DFT results

DFT (PBE) run on AgPO3 [I-4m2, No. 119] finished: density = 2.16 g/cm3, cohesive energy per atom = 4.58 eV/atom
r2SCAN+rVV10 run on Pb3PO2F7 [Amm2, No. 38] finished: ΔHf = -2.54 eV/atom
DFT (r2SCAN) run on LaCu2 [P6/mmm, No. 191], +0.8% [0001] uniaxial strain finished: volume per atom = 20.7 Å3/atom; vs experimental value: unstrained LaCu2 (P6/mmm): volume = 20.76 Å³/atom (diffraction)
DFT (LDA) run on TiGeO4 [I-4m2, No. 119], superlattice with a 1 + 1 repeat finished: volume per atom = 10.7 Å3/atom
hybrid DFT (HSE06) run on ScAuO2 [P63/mmc, No. 194] finished: calculated bandgap = 2.99 eV
DFT (PBE) run on 3C-SiC, at 4 GPa finished: volume per atom = 10.3 Å3/atom; vs experimental value: SiC (F-43m) at ambient pressure: volume = 10.35 Å³/atom (diffraction)
DFT (r2SCAN) run on Na2Au [I4/mcm, No. 140] finished: volume per atom = 24.9 Å3/atom; vs experimental value: volume = 25.31 Å³/atom (diffraction)
hybrid DFT (HSE06) run on ThTiBr8 [I-4, No. 82] finished: calculated bandgap = 2.56 eV
DFT (PBEsol) run on Ru2PtNi2Al5 [P4/mmm] finished: volume per atom = 12.9 Å3/atom
DFT (r2SCAN) run on Cu2MnTaO6 [C2/m, No. 12] finished: density = 7.55 g/cm3, signed distance to the hull of all other phases (positive above) = 90 meV per atom, cohesive energy per atom = 5.43 eV/atom, total density of states (TDOS) at EF = 0.19 per eV per atom
hybrid DFT (HSE06) run on L-SbOF finished: calculated Eg^dir = 4.51 eV
r2SCAN+rVV10 run on La2Bi [I4/mmm, No. 139] finished: max. atomic moment = 0.25 μB, μ_0M_s = 0.11 T, modulus of the electron spin polarization P(EF) = 15 %, energy change from FM to the most stable non-FM ordering = 5 meV per magnetic atom
DFT (PBEsol) run on δ-TiH2, +1% biaxial strain parallel to (001) finished: ρλ perpendicular to the c-axis = 12.00 10⁻¹⁶ Ω m², (ρλ)_c = 12.73 10⁻¹⁶ Ω m², strain-induced change in total energy = -0.850 meV per atom, ⟨σ∥⟩ (tension positive) = -1.183 GPa
DFT (PBE) run on LuWB4 [Cmmm] finished: ΔHf = -0.58 eV/atom
DFT (r2SCAN) run on Zr5BeGe3 [P63/mcm] finished: ΔHf = -0.76 eV/atom
DFT (PBEsol) run on Ca4SeS3 [Pm-3m, No. 221] finished: hole effective mass (harmonic mean over directions) = 0.438 m_0, modulus of rigidity (Hill average) = 39.77 GPa, VRH-averaged elastic modulus E = 97.34 GPa, largest normal-mode wavenumber at the simulation cell's Brillouin-zone center = 237.2 1/cm, excess enthalpy over a mechanical mixture of Fm-3m CaS and Fm-3m CaSe = 12.73 meV per atom, ν (Hill average) = 0.224
DFT (PBE) run on hcp Ru(10-12) slab [P63/mmc, No. 194] finished: specific surface energy = 3.10 J/m²
DFT (PBE) run on Cs3PdAu [Pnma] finished: volume per atom = 53.9 Å3/atom
hybrid DFT (HSE06) run on Ca3CTe [Pm-3m, No. 221] finished: volume per atom = 25.3 Å3/atom
DFT (r2SCAN) run on wolframite-type InTaO4(001) slab, 7.8 Å slab finished: specific surface energy = 1.58 J/m²
DFT (PBE) run on PrOs4B4 [P42/nmc, No. 137] finished: density = 14.15 g/cm3, signed distance to the hull of all other phases (positive above) = 145 meV per atom, total density of states (TDOS) at EF = 0.53 per eV per atom
DFT (PBEsol) run on NbMoSi4 [Cmmm, No. 65] finished: ΔHf = -0.57 eV/atom
hybrid DFT (HSE06) run on Sr7La2O10 [R-3m, No. 166] finished: calculated Eg^dir = 4.98 eV
r2SCAN+U run on Li4Fe4MoO10 [C2/m, No. 12] finished: ΔHf = -1.91 eV/atom